Simulation summary

* ZnMg16Sr2 (#160): DFT (r2SCAN) (remark: metallic, and in good metals electrons carry most of the heat) bulk-to-shear modulus ratio 1.48, vl 5.49 km s⁻¹, S-wave velocity VS 3.27 km s⁻¹, average sound velocity 3.62 km s⁻¹, θD 368 K, κL,min 0.78 W m-1 K-1
* Cs3PdH5 (P4/mbm): DFT (r2SCAN) bulk-to-shear modulus ratio 2.44, vl 2.29 km s⁻¹, S-wave velocity VS 1.18 km s⁻¹, average sound velocity 1.32 km s⁻¹, θD 138 K, κL,min 0.32 W m-1 K-1
* LaAuOTe (Cmme): DFT (r2SCAN) bulk-to-shear modulus ratio 2.29, vl 3.63 km s⁻¹, S-wave velocity VS 1.90 km s⁻¹, average sound velocity 2.13 km s⁻¹, θD 222 K, κL,min 0.51 W m-1 K-1
* SmNa3Br6 (#148): r²SCAN+rVV10 bulk-to-shear modulus ratio 2.13, vl 2.87 km s⁻¹, S-wave velocity VS 1.54 km s⁻¹, average sound velocity 1.72 km s⁻¹, θD 163 K, κL,min 0.34 W m-1 K-1
* Al7Ca (#225): DFT (r2SCAN) (remark: metallic, and in good metals electrons carry most of the heat) bulk-to-shear modulus ratio 1.44, vl 7.20 km s⁻¹, S-wave velocity VS 4.32 km s⁻¹, average sound velocity 4.78 km s⁻¹, θD 544 K, κL,min 1.3 W m-1 K-1
* In3Mg13 (#38): DFT (r2SCAN) (remark: metallic, and in good metals electrons carry most of the heat) bulk-to-shear modulus ratio 2.52, vl 4.61 km s⁻¹, S-wave velocity VS 2.35 km s⁻¹, average sound velocity 2.63 km s⁻¹, θD 277 K, κL,min 0.65 W m-1 K-1
* Pt3NbLa2Si4 (#115): DFT (r2SCAN) (remark: metallic, and in good metals electrons carry most of the heat) bulk-to-shear modulus ratio 2.39, vl 4.89 km s⁻¹, S-wave velocity VS 2.53 km s⁻¹, average sound velocity 2.83 km s⁻¹, θD 317 K, κL,min 0.78 W m-1 K-1
* CuTiO3 (P-1): DFT (r2SCAN) bulk-to-shear modulus ratio 2.02, vl 6.53 km s⁻¹, S-wave velocity VS 3.56 km s⁻¹, average sound velocity 3.97 km s⁻¹, θD 540 K, κL,min 1.6 W m-1 K-1
* TiCl3 (C2/m): r²SCAN+U+rVV10 bulk-to-shear modulus ratio 1.76, vl 3.38 km s⁻¹, S-wave velocity VS 1.92 km s⁻¹, average sound velocity 2.13 km s⁻¹, θD 220 K, κL,min 0.48 W m-1 K-1
* Sc2Pr2SrO7 (#139): DFT (r2SCAN) bulk-to-shear modulus ratio 2.05, vl 6.67 km s⁻¹, S-wave velocity VS 3.62 km s⁻¹, average sound velocity 4.04 km s⁻¹, θD 499 K, κL,min 1.3 W m-1 K-1
* SnIr3Mg2 (#65): DFT (r2SCAN) (remark: metallic, and in good metals electrons carry most of the heat) bulk-to-shear modulus ratio 1.83, vl 4.82 km s⁻¹, S-wave velocity VS 2.71 km s⁻¹, average sound velocity 3.01 km s⁻¹, θD 361 K, κL,min 0.92 W m-1 K-1
* BiZnCa2As (#11): r²SCAN+rVV10 bulk-to-shear modulus ratio 1.89, vl 3.43 km s⁻¹, S-wave velocity VS 1.91 km s⁻¹, average sound velocity 2.13 km s⁻¹, θD 209 K, κL,min 0.44 W m-1 K-1
* RhNiYLa (#38): DFT (r2SCAN) (remark: metallic, and in good metals electrons carry most of the heat) bulk-to-shear modulus ratio 3.54, vl 3.81 km s⁻¹, S-wave velocity VS 1.73 km s⁻¹, average sound velocity 1.95 km s⁻¹, θD 207 K, κL,min 0.52 W m-1 K-1
* Zn2Rh3Mg3B (#189): DFT (r2SCAN) (remark: metallic, and in good metals electrons carry most of the heat) bulk-to-shear modulus ratio 1.96, vl 5.60 km s⁻¹, S-wave velocity VS 3.08 km s⁻¹, average sound velocity 3.44 km s⁻¹, θD 428 K, κL,min 1.1 W m-1 K-1
* Sr2V2O7 (strontium pyrovanadate) (#12): DFT (r2SCAN) bulk-to-shear modulus ratio 2.83, vl 5.16 km s⁻¹, S-wave velocity VS 2.53 km s⁻¹, average sound velocity 2.84 km s⁻¹, θD 332 K, κL,min 0.88 W m-1 K-1
* Mo2Te3Se (P-6m2): r²SCAN+rVV10 bulk-to-shear modulus ratio 1.36, vl 3.35 km s⁻¹, S-wave velocity VS 2.04 km s⁻¹, average sound velocity 2.25 km s⁻¹, θD 231 K, κL,min 0.49 W m-1 K-1
* In2Pt3PdY2 (#156): DFT (r2SCAN) (remark: metallic, and in good metals electrons carry most of the heat) bulk-to-shear modulus ratio 3.24, vl 3.99 km s⁻¹, S-wave velocity VS 1.86 km s⁻¹, average sound velocity 2.10 km s⁻¹, θD 229 K, κL,min 0.58 W m-1 K-1
* AuAg2La6 (#164): DFT (r2SCAN) (remark: metallic, and in good metals electrons carry most of the heat) bulk-to-shear modulus ratio 2.80, vl 2.94 km s⁻¹, S-wave velocity VS 1.45 km s⁻¹, average sound velocity 1.63 km s⁻¹, θD 155 K, κL,min 0.33 W m-1 K-1
* SnAlTi6 (#187): DFT (r2SCAN) (remark: metallic, and in good metals electrons carry most of the heat) bulk-to-shear modulus ratio 3.16, vl 5.81 km s⁻¹, S-wave velocity VS 2.74 km s⁻¹, average sound velocity 3.09 km s⁻¹, θD 356 K, κL,min 0.94 W m-1 K-1
* MnCu6Zn (C2/m): DFT (r2SCAN) (remark: metallic, and in good metals electrons carry most of the heat) bulk-to-shear modulus ratio 2.52, vl 5.04 km s⁻¹, S-wave velocity VS 2.57 km s⁻¹, average sound velocity 2.87 km s⁻¹, θD 373 K, κL,min 1.1 W m-1 K-1
* Ce2Ni7-type Ni7La2: DFT (r2SCAN) (remark: metallic, and in good metals electrons carry most of the heat) bulk-to-shear modulus ratio 2.74, vl 4.74 km s⁻¹, S-wave velocity VS 2.35 km s⁻¹, average sound velocity 2.63 km s⁻¹, θD 320 K, κL,min 0.88 W m-1 K-1; vs lab value: Debye temperature = 280 K (hexagonal Ce2Ni7 type, single crystal, calorimetric, relaxation calorimetry)
* Hf6PtAu (Pm-3): DFT (r2SCAN) (remark: metallic, and in good metals electrons carry most of the heat) bulk-to-shear modulus ratio 2.74, vl 3.74 km s⁻¹, S-wave velocity VS 1.85 km s⁻¹, average sound velocity 2.08 km s⁻¹, θD 229 K, κL,min 0.57 W m-1 K-1
* HfZrNi4 (F-43m): DFT (r2SCAN) (remark: metallic, and in good metals electrons carry most of the heat) bulk-to-shear modulus ratio 2.15, vl 5.45 km s⁻¹, S-wave velocity VS 2.92 km s⁻¹, average sound velocity 3.26 km s⁻¹, θD 406 K, κL,min 1.1 W m-1 K-1
* K3Gd(C2O4)3·3H2O (#2): r²SCAN+rVV10 bulk-to-shear modulus ratio 2.50, vl 4.27 km s⁻¹, S-wave velocity VS 2.18 km s⁻¹, average sound velocity 2.44 km s⁻¹, θD 320 K, κL,min 0.93 W m-1 K-1